In the lab, Mn3Sn (P63/mmc) shows an ordered moment of 3 μB (for Mn, by neutron diffraction). r2SCAN gives Mn3Sn [No. 194] a mean density of states in a window of roughly ±0.4 eV centred on EF of 0.952 states/eV per atom, a spin polarization ratio near the Fermi energy of -13.99 % and a maximum site-projected spin moment of 2.779 μ_B.